Simulation summary

amorphous Hf50Ta50 oxide by r2SCAN+rVV10 (remark: a learned potential made the glass) => average Z*(Hf) 5.18 e, average Z*(O) -2.48 e, average Z*(Ta) 6.01 e
LaRhPt [P-6m2] by r2SCAN => perceptual lightness L* 81, CIELAB a* (+ red, − green) -3, b* coordinate in CIELAB colour space 3, chroma in the CIE L*a*b* colour space 4
Bi1 K1 La1 Rb1 Se4 [No. 10] by r2SCAN+D3(BJ)-ATM => mean electronic dielectric constant ε$_{∞}$ 6.130, long-wavelength index of refraction (isotropic average) 2.476
HoNiGe [Pnma] by r2SCAN => enthalpy of formation -0.86 eV/atom
Al2 Bi1 S4 [No. 126], mobile electrons by r2SCAN + SOC => thermopower S with 1e+18 carriers/cm³ at 900 K -703 uV/K, thermopower S with 1e+19 carriers/cm³ at 900 K -504 uV/K, thermopower S with 1e+20 carriers/cm³ at 900 K -305 uV/K, thermopower S with 1e+21 carriers/cm³ at 900 K -95 uV/K
Ga2Al3N5 [R3m] by HSE06 => calculated bandgap 4.18 eV [experiment: Ga2Al3N5 (alloy, P63mc): band gap = 5.0 eV (film, 10 K, band-edge photoluminescence peak)]
WMo3 [P2/m] by PBEsol + SOC => intrinsic resistivity at 300 K 5.8 uOhm cm
Ge1 Y1 Zn11 [No. 12] by r2SCAN => volume-normalized absorption cross section of a small nanosphere in water (400–700 nm) 8.0 μm²/μm³, volume-normalized absorption cross section of a small nanosphere in water (700–1350 nm) 2.9 μm²/μm³
Al3 B1 N4 [No. 8], Al 2p3/2 by HSE06 => E$_{B}$ measured from E$_{VBM}$ 70.87 eV
Ca4 F10 Mn1 [No. 166], (01-15) facet, outermost layer 5 F, subsurface Ca$_{4}$Mn, from the bulk band edges by HSE06 => E$_{vac}$ − E$_{VBM}$ 7.29 eV
CsDyGeBr6 [P312] by r2SCAN+rVV10 shifted to the HSE06 gap => static refractive index n(0) 1.87, ion-clamped dielectric constant 3.51, real refractive index (589 nm) 1.94, Δn (long-wavelength limit) 0.036, Δn at 589 nm 0.049, Abbe coefficient 18
monolayer WTe$_{2}$ stacked on monolayer TiNBr by HSE06 with r2SCAN's spin-orbit shift (remark: unreliable, as it has next to no gap) => calculated band gap of TiNBr 1.597 eV, calculated band gap of WTe$_{2}$ 1.139 eV
Ag1 Ba1 F6 Rh1 [No. 149] by r2SCAN (remark: signs depend on the cell's orientation) => second-harmonic generation coefficient d22 1.50 pm/V
F8 O2 V2 Zn1 [No. 2] by r2SCAN+rVV10 => energy above the convex hull 0.0 meV/atom, E$_{coh}$ 4.71 eV/atom, density 3.36 g/cc
V2Ru2SbAs [Pm] by r2SCAN => mean net atomic charge of V from Bader analysis 1.15 e, mean net atomic charge of Ru from Bader analysis -0.91 e, mean net atomic charge of Sb from Bader analysis -0.04 e, mean net atomic charge of As from Bader analysis -0.44 e
Sr2SnS3 [Immm], electrons by r2SCAN + SOC => thermopower S with 1e+18 carriers/cm³ at 300 K -526 uV/K, thermopower S with 1e+19 carriers/cm³ at 300 K -330 uV/K, thermopower S with 1e+20 carriers/cm³ at 300 K -149 uV/K, thermopower S with 1e+21 carriers/cm³ at 300 K -44 uV/K
Hf1 S2 Se2 Sn1 [No. 12], substitutional Cl on the S site (next to 3 Sn), 1 in 8 by mBEEF => calculated max. energy gap near E$_{F}$ 0.852 eV, calculated HOMO-LUMO gap 0.000 eV
O1 V1 [No. 59] by r2SCAN => density 5.72 g/cc, decomposition energy (negative if stable) 35 meV/atom, E$_{coh}$ 5.98 eV/atom [experiment: O1 V1 (Fm-3m): density = 5.6 g/cm³, cohesive energy = 1195 kJ/mol (heats of formation)]
Al1 Nb1 O4 [No. 216], at 8 GPa by r2SCAN+D3(BJ)-ATM (remark: without LO-TO splitting) => highest optical phonon frequency at Γ 1149 cm^-1
RuSn2 [I4/mcm], +1.6% biaxial strain in the (100) plane, other dimensions held by PET-OMat-S (machine-learned potential) => E$_{strain}$ 8.396 meV/atom, mean biaxial stress (tension positive) 4.001 GPa
Ag2SiS3 [Cmc21], holes by HSE06 + SOC => thermopower S with 1e+18 carriers/cm³ at 300 K 544 uV/K, thermopower S with 1e+19 carriers/cm³ at 300 K 346 uV/K, thermopower S with 1e+20 carriers/cm³ at 300 K 156 uV/K, thermopower S with 1e+21 carriers/cm³ at 300 K 40 uV/K
Cu2 Mg3 Sr2 [No. 12], (010) facet, outermost layer Cu2 Mg3 Sr2, subsurface Cu2 Mg3 Sr2 by r2SCAN => azimuthally averaged tensile surface stress 0.6 N/m
Cl3 La6 Pt1 Ru2 [No. 12] by r2SCAN+rVV10 => maximum ρλ over the transport axes 310 ×10⁻¹⁶ Ω m²
Bi1 Ca4 N2 Sb1 Zn2 [No. 123], +3% shear strain between [001] and [110] by HSE06 => DOS within ~0.2 eV of E$_{F}$ 0.066 states/eV per atom
Al2 S1 Se2 [No. 44] by r2SCAN0 => calculated bandgap 4.23 eV
Ce1 Cs2 Li2 O4 [No. 12] by r2SCAN shifted to the HSE06 gap => refractive index at 589 nm for light polarized nearly perpendicular to the ab plane 1.88, real part of the refractive index for E ∥ b at 589 nm 1.96, principal refractive index at 589 nm (7° from a) 1.97
Cs1 O3 Sb1 [No. 148] by r2SCAN+rVV10 => V/N 18.5 Å³/atom
F-43m CdSe(100) on F-43m InAs(100), fit 3 by r2SCAN+rVV10 (remark: this method missed its lab check) => CBO (CdSe relative to InAs) 0.43 eV
As2 Sr1 [No. 11] by r2SCAN => DOS within ~0.2 eV of E$_{F}$ 0.071 states/eV per atom
ordered Hf$_{0.75}$Ti$_{0.25}$Al$_{2}$ [No. 160] by r2SCAN (remark: metallic, and in good metals electrons carry most of the heat) => Pugh's ductility index (B/G) 1.19, longitudinal wave speed c$_{L}$ 6.38 km s⁻¹, shear sound velocity 4.02 km s⁻¹, average acoustic velocity 4.42 km s⁻¹, T$_{Debye}$ 514 K, minimum phonon thermal conductivity 1.2 W/mK
rhombohedral ordered Cs0.25Rb0.75GdSe2 [R-3m, No. 166] by HSE06 => Hill-averaged shear modulus G$_{H}$ 22.37 GPa, E$_{VRH}$ 55.71 GPa, elastic stiffness constant C$_{11}$ 70.87 GPa, elastic stiffness constant C$_{12}$ 19.53 GPa, elastic stiffness constant C$_{13}$ 20.56 GPa, elastic stiffness constant C$_{33}$ 65.14 GPa
Br1 Cs1 F6 [No. 166], +0.75% biaxial strain in the (11-20) plane by LDA (remark: without LO-TO splitting) => highest optical phonon frequency at Γ 551 cm^-1 [experiment: unstrained Br1 Cs1 F6 (R-3): highest zone-centre phonon = 562 cm⁻¹ (powder, Raman)]